Simulation summary

| formula | symmetry | system | expt. | functional | remark | result |
|---|---|---|---|---|---|---|
| La₂AgC | Cmcm | - | - | r2SCAN | - | states at the Fermi level per eV per atom of its element (La 5d) 0.67; states at the Fermi level per eV per atom of its element (La 4f) 0.063; states at the Fermi level per eV per atom of its element (Ag 4d) 0.029; states at the Fermi level per eV per atom of its element (C 2p) 0.21 |
| La₇YGa₈O₂₄ | R32 | (011̄2) slab | - | r2SCAN | - | surface energy 1.22 J/m2 |
| 2H-WSe₂ | - | +0.75% biaxial strain in the (0001) plane | unstrained WSe2 (P63/mmc): volume 20.15 Å³/atom (diffraction) | rev-vdW-DF2 | - | volume 20.9 Å³/atom |
| VNi₂Se₆ | C2/m | - | - | r2SCAN+rVV10 | - | magnetic moment 0.18 μB/atom |
| C11H8Br2N4 | Cc | - | - | r2SCAN+rVV10 | - | hole mass (along b) 2.6 m_e; hole mass (at 2° from c) 9.8 m_e |
| Mo₂TeSeS₂ | P3m1 | at 600 K | - | r2SCAN+rVV10 | - | frequency below which heat is carried in 100 nm grains (50%) 100 cm-1; frequency below which heat is carried in 100 nm grains (90%) 162 cm-1 |
| CuScS₂ | R3m | - | - | r2SCAN | - | quadrupole coupling size (Sc) 4.24 MHz; highest NQR line (Sc) 0.910 MHz |
| TiVH₄ | P4/mmm | - | - | r2SCAN | - | magnetic moment 0.29 μB/atom |
| monoclinic ZrO2 | P21/c | Ca on Zr's site next to a vacancy of O | - | HSE06 | the host may rearrange around Ca_Zr–v_O(+2); a lower state of Ca_Zr–v_O(+2) may be missing | transition level above valence band (+2/0) 0.96 eV; transition level below conduction band (+2/0) 4.24 eV |
| CaYIr₂Al | C2 | - | - | MACE-MPA-0 (machine-learned potential) | - | volume 20.4 Å³/atom |
| ZrNi₆Ga₆ | Immm | - | - | r2SCAN | - | electrons per atom (filled shells, Zr 4d) 3.2; band centre from the Fermi level (filled shells, Zr 4d) -2.64 eV; electrons per atom (filled shells, Ni 3d) 8.8; band centre from the Fermi level (filled shells, Ni 3d) -2.16 eV; electrons per atom (filled shells, Ga 4s) 1.1; band centre from the Fermi level (filled shells, Ga 4s) -6.96 eV |
| BaLa₂S₄ | Cmcm | - | - | r2SCAN+rVV10 | - | electrons per atom (filled shells, Ba 5p) 6.0; band centre from the valence band top (filled shells, Ba 5p) -11.66 eV; electrons per atom (filled shells, La 5d) 1.7; electrons per atom (filled shells, La 4f) 0.2; band centre from the valence band top (filled shells, La 4f) -0.81 eV; electrons per atom (filled shells, S 3p) 4.9 |